Q: What does MACE-MPA-0 (machine-learned potential) give for Ta4CBr (space group P4mm)?
A: The elastic constant C44 is 26.10 GPa, the Poisson's ratio (Hill average) is 0.326, the longitudinal speed of sound in a polycrystal is 3.666 km/s, the transverse speed of sound in a polycrystal is 1.864 km/s and the elastic Debye temperature is 241.9 K.

In experiments on Pt (Fm-3m), the C44 is 76.5 GPa (fcc), the plasma energy is 5.15 eV (Drude fit by eye to infrared optical constants), the Poisson's ratio is 0.39, the longitudinal speed of sound is 3.96 km/s (298 K) and the transverse speed of sound is 1730 m/s (293 K).
Q: What does PBEsol give for platinum (Pt)?
A: The elastic constant C44 is 74.83 GPa, the Drude plasma energy (mean over directions) is 8.881 eV, the resistivity times mean free path, ρλ (mean over directions) is 3.454 10⁻¹⁶ Ω m², the Poisson's ratio (Hill average) is 0.396, the longitudinal speed of sound in a polycrystal is 4.171 km/s and the transverse speed of sound in a polycrystal is 1.735 km/s.

Task: estimate the PET-OMat-S (machine-learned potential) result for tetragonal Li$_{2}$CP$_{2}$ (space group No. 139).
Answer: elastic constant C44 2.33 GPa and Poisson's ratio (Hill average) 0.384

Q: What does PET-OMAD-S (machine-learned potential) give for tetragonal LiKTe (space group No. 129)?
A: The elastic constant C44 is 11.13 GPa, the Poisson's ratio (Hill average) is 0.243, the longitudinal speed of sound in a polycrystal is 3.284 km/s, the transverse speed of sound in a polycrystal is 1.914 km/s and the elastic Debye temperature is 205.7 K.

Q: What does PET-OMAD-S (machine-learned potential) give for zircon-type lutetium orthovanadate (space group No. 141) (at 6 GPa)?
A: The elastic constant C44 is 32.75 GPa, the Poisson's ratio (Hill average) is 0.365, the longitudinal speed of sound in a polycrystal is 6.017 km/s, the transverse speed of sound in a polycrystal is 2.776 km/s and the elastic Debye temperature is 404.7 K.

Q: What does PET-OMat-S+D3(BJ) (machine-learned potential) give for rhombohedral YScN$_{2}$ (space group No. 160)?
A: The elastic constant C44 is 29.39 GPa, the Poisson's ratio (Hill average) is 0.369, the longitudinal speed of sound in a polycrystal is 6.496 km/s, the transverse speed of sound in a polycrystal is 2.961 km/s and the elastic Debye temperature is 393.3 K.

Q: What does PBEsol give for RuNbCN (space group R3m)?
A: The elastic constant C44 is 23.29 GPa and the Poisson's ratio (Hill average) is 0.374.

Experiment gives Li (Im-3m) at ambient pressure a C44 of 9.6 GPa (single crystal). Experiment gives Li (bcc, Im-3m) at ambient pressure a Poisson's ratio of 0.36 (polycrystal, derived from measured elastic moduli).
Q: What does PBEsol give for body-centered cubic lithium (at 3 GPa)?
A: The elastic constant C44 is 12.43 GPa and the Poisson's ratio (Hill average) is 0.411.

When Pd (Fm-3m) is measured, the C44 is 70.8 GPa (fcc, single crystal), the Poisson's ratio is 0.375, the longitudinal speed of sound is 4.64 km/s (cubic, 0 K), the transverse speed of sound is 1900 m/s (fcc) and the Debye temperature is 275 K (from elastic constants, elastic constants extrapolated to 0 K).
Q: What does PBE give for palladium (Pd)?
A: The elastic constant C44 is 64.67 GPa, the Poisson's ratio (Hill average) is 0.381, the longitudinal speed of sound in a polycrystal is 4.456 km/s, the transverse speed of sound in a polycrystal is 1.955 km/s and the elastic Debye temperature is 264.3 K.

Q: What does PET-OMAD-S (machine-learned potential) give for tetragonal GeSi$_{7}$ (space group No. 115)?
A: The elastic constant C44 is 61.19 GPa, the Poisson's ratio (Hill average) is 0.257, the Vickers hardness (empirical estimate) is 7.447 GPa, the longitudinal speed of sound in a polycrystal is 7.406 km/s, the transverse speed of sound in a polycrystal is 4.235 km/s and the elastic Debye temperature is 513.4 K.

In the lab, LiNbO3 (R3c) shows a longitudinal speed of sound of 6.57 km/s (acoustic velocity for backward Brillouin scattering), a transverse speed of sound of 3600 m/s (single crystal, quasi-shear wave, about 5 deg from Z axis in Y-Z plane) and a Debye temperature of 503 K (diffraction, niobium-rich crystal, X-ray Debye-Waller factor). In the lab, LiNbO3 (trigonal, R3c) shows a Poisson's ratio of 0.261 (single crystal, 298 K, Hill average of single-crystal constants, adiabatic, ultrasonic pulse).
Q: What does PBEsol give for ilmenite-type lithium niobate (space group No. 148)?
A: The elastic constant C44 is 21.68 GPa, the Poisson's ratio (Hill average) is 0.304, the longitudinal speed of sound in a polycrystal is 5.644 km/s, the transverse speed of sound in a polycrystal is 2.994 km/s and the elastic Debye temperature is 447.6 K.

Task: estimate the PBEsol result for NaTl-type LiZn (space group Fd-3m).
Answer: elastic constant C44 52.36 GPa, Poisson's ratio (Hill average) 0.242, longitudinal speed of sound in a polycrystal 4.542 km/s, transverse speed of sound in a polycrystal 2.650 km/s and elastic Debye temperature 363.9 K

Task: estimate the PET-OMAD-S (machine-learned potential) result for cristobalite-type boron arsenate.
Answer: elastic constant C44 52.27 GPa, Poisson's ratio (Hill average) 0.181, longitudinal speed of sound in a polycrystal 5.628 km/s, transverse speed of sound in a polycrystal 3.513 km/s and elastic Debye temperature 508.6 K

Q: What does rev-vdW-DF2 give for rhombohedral Ge$_{2}$STe (space group No. 160) (+1.5% biaxial strain in the (0001) plane)?
A: The elastic constant C44 is -80.29 GPa, the energy relative to the unstrained cell is 3.232 meV/atom and the mean in-plane stress, positive in tension is 1.423 GPa.

Q: What does PBEsol give for CdAu3 (space group Pm-3m)?
A: The elastic constant C44 is 33.78 GPa, the Poisson's ratio (Hill average) is 0.424, the longitudinal speed of sound in a polycrystal is 3.277 km/s, the transverse speed of sound in a polycrystal is 1.192 km/s and the elastic Debye temperature is 155.2 K.

As measured, GeTe (R3m) at ambient pressure has a Poisson's ratio of 0.27 (resonant ultrasound spectroscopy at room temperature), a longitudinal speed of sound of 3.3 km/s (polycrystal, resonant ultrasound spectroscopy) and a transverse speed of sound of 1.8 km/s (polycrystal, resonant ultrasound spectroscopy). As measured, GeTe (rhombohedral, R3m) at ambient pressure has a Debye temperature of 215.3 K (ceramic, 300 K, from elastic constants, derived from ultrasonic sound velocities).
Q: What does PBEsol give for alpha-GeTe (space group R3m) (at 4 GPa)?
A: The elastic constant C44 is 70.12 GPa, the Poisson's ratio (Hill average) is 0.214, the longitudinal speed of sound in a polycrystal is 4.323 km/s, the transverse speed of sound in a polycrystal is 2.609 km/s and the elastic Debye temperature is 296.4 K.